{"compound": "K4ZnAs2", "space_group": "R-3m", "system": "+2% biaxial strain in the (0001) plane", "method": "PET-MAD-S 1.6 (machine-learned potential)", "lowest optical phonon at the zone centre (negative if imaginary) [cm⁻¹]": 37.82}
{"compound": "TaPtS3Te", "system": "two-dimensional (2D) nanosheet", "method": "DFT-PBE", "remark": "doubtful", "density of states within about 0.4 eV of the Fermi level [states/eV per atom]": 0.439}
{"compound": "PbMg2Cl6", "space_group": "No. 162", "method": "r²SCAN+rVV10", "density [g/cm³]": 3.40, "energy above competing phases [meV/atom]": 64, "cohesive energy [eV/atom]": 3.53}
{"compound": "Pb4Te3S", "space_group": "No. 221", "method": "r²SCAN+rVV10", "net moment [μB/atom]": 0.0}
{"compound": "TiAgIr2", "space_group": "No. 123", "method": "PET-OMAD-S (machine-learned potential)", "shear modulus (Hill average) [GPa]": 121.1, "Young's modulus (Hill average) [GPa]": 311.5, "elastic constant C11 [GPa]": 369.4, "elastic constant C12 [GPa]": 165.4, "elastic constant C13 [GPa]": 188.0, "elastic constant C33 [GPa]": 359.8}
{"compound": "Na2FeOS", "space_group": "No. 123", "method": "DFT-r2SCAN", "density [g/cm³]": 3.27, "energy above competing phases [meV/atom]": 221, "cohesive energy [eV/atom]": 3.67}
{"compound": "AgAl3", "space_group": "No. 65", "method": "PET-OMAD-S (machine-learned potential)", "bulk modulus [GPa]": 89}
{"compound": "CsTaS3", "space_group": "Pna21", "method": "DFT-r2SCAN", "density [g/cm³]": 4.47, "cohesive energy [eV/atom]": 4.87}
{"compound": "BaAlGeH", "space_group": "No. 156", "method": "DFT (LDA)", "volume [Å³/atom]": 20, "expt.": "volume = 21.32 Å³/atom (300 K, diffraction)"}
{"compound": "PtIn", "space_group": "No. 198", "method": "DFT-r2SCAN", "energy of formation [eV/atom]": -0.5}
{"compound": "yttrium scandate", "space_group": "No. 161", "method": "DFT-r2SCAN", "theoretical Kane energy of the transition across the least direct gap [eV]": 0.10}
{"compound": "antifluorite magnesium silicide", "system": "(001)-plane biaxial strain: -1.5%", "method": "DFT-PBEsol", "energy relative to the unstrained cell [meV/atom]": 4.067, "mean in-plane stress, positive in tension [GPa]": -2.108}
{"compound": "2D layered perovskite cesium antimony iodide", "method": "r²SCAN+rVV10", "hole mass in the heaviest direction [mₑ]": 1.54, "holes' distance to the next band at their edge [eV]": 0.74, "electrons' least distance to the next band, among the states near their edge [eV]": 0.67, "holes' least distance to the next band, among the states near their edge [eV]": 0.50, "greatest mass of either carrier in any direction [mₑ]": 1.54, "greater of the two carriers' density-of-states masses [mₑ]": 2.43}
{"compound": "beta-cristobalite-type germania", "space_group": "No. 122", "method": "PBE0@PBE", "theoretical smallest direct gap [eV]": 6.769, "expt.": "GeO2 (rutile, P42/mnm): band gap = 4.68 eV"}
{"compound": "V5IrSi2", "space_group": "Pmmm", "method": "DFT-r2SCAN", "density [g/cm³]": 8.16, "energy above competing phases [meV/atom]": 38, "cohesive energy [eV/atom]": 5.59, "states at Fermi level [per eV per atom]": 0.64}
{"compound": "PbSbTe", "space_group": "No. 129", "system": "spin polarisation off", "method": "r²SCAN+rVV10", "density [g/cm³]": 7.90, "cohesive energy [eV/atom]": 2.97, "states at Fermi level [per eV per atom]": 0.358}
{"compound": "HgGaSeTe", "space_group": "No. 5", "method": "DFT-PBE", "energy of formation [eV/atom]": -0.2}
{"compound": "CoNiGeSi", "space_group": "No. 4", "system": "(100) surface, 4.5 Å thick", "method": "DFT-r2SCAN", "density of states within about 0.2 eV of the Fermi level [states/eV per atom]": 0.582}
{"compound": "SrBiO2Br", "space_group": "No. 63", "method": "DFT-r2SCAN", "electronic permittivity by r2SCAN": 4.17}
{"compound": "Ni2SbTe2", "space_group": "No. 164", "method": "r²SCAN+rVV10", "net moment [μB/atom]": 0.0}
{"compound": "ScGe2SbTe5", "space_group": "No. 156", "system": "point defect I_Te (next to 3 Sb), with 20% iodine", "method": "rSCAN", "theoretical gap between filled and empty levels [eV]": 0.000}
{"compound": "hexagonal close-packed platinum", "method": "revPBE", "theoretical band gap [eV]": 0.0, "expt.": "Pt (Fm-3m): band gap = 0 eV (a metal, no gap)"}
{"compound": "LaNi2Al2", "space_group": "No. 139", "method": "DFT-r2SCAN", "density [g/cm³]": 5.72, "energy above competing phases [meV/atom]": 114, "cohesive energy [eV/atom]": 4.56, "states at Fermi level [per eV per atom]": 0.88}
{"compound": "HfTiGeSi3", "space_group": "No. 5", "system": "(100) surface, 6.5 Å thick", "method": "DFT-PBEsol", "density of states within about 0.2 eV of the Fermi level [states/eV per atom]": 0.560}
{"compound": "MoRe2Se4", "space_group": "P-1", "method": "r²SCAN+rVV10", "energy of formation [eV/atom]": -0.6}
{"compound": "hcp Cd", "space_group": "P63/mmc", "system": "+1.5% biaxial strain in the (10-10) plane, other dimensions held", "method": "DFT-PBEsol", "phonon-limited resistivity at 300 K [μΩ cm]": 10, "expt.": "unstrained Cd (hcp, P63/mmc): resistivity = 6.8 μΩ cm (293 K)"}
{"compound": "beryllium hydride", "space_group": "No. 136", "method": "DFT (LDA)", "volume [Å³/atom]": 5, "expt.": "BeH2 (Ibam): volume = 8.09 Å³/atom (diffraction)"}
{"compound": "GaAlAs2", "space_group": "No. 156", "system": "at a pressure of 4 GPa", "method": "GW (G0W0 from PBE)", "theoretical smallest direct gap [eV]": 1.784}
{"compound": "Li3Rh2H6", "space_group": "No. 139", "method": "DFT-r2SCAN", "highest vibration at Γ, without the longitudinal shift [cm⁻¹]": 1738, "lowest optical vibration [cm⁻¹]": 98, "frequency of H in step with its own copies [cm⁻¹]": 1065}
{"compound": "Hf3GeO8", "space_group": "P1", "method": "DFT-r2SCAN", "electronic permittivity by r2SCAN": 4.45}
{"compound": "CsNi2F8", "space_group": "P2/m", "method": "r²SCAN+U", "energy of formation [eV/atom]": -2.0}
{"compound": "chalcopyrite copper indium telluride", "method": "DFT-PBEsol", "lattice constant a [Å]": 6.182, "lattice constant c [Å]": 12.39, "density [g/cm³]": 6.079, "mean distance to the nearest neighbour [Å]": 2.620, "mean distance from Cu to its 4 nearest neighbours [Å]": 2.555, "expt.": "a = 6.179, c = 12.36 Å, density = 6.1 g/cm³ (chalcopyrite)"}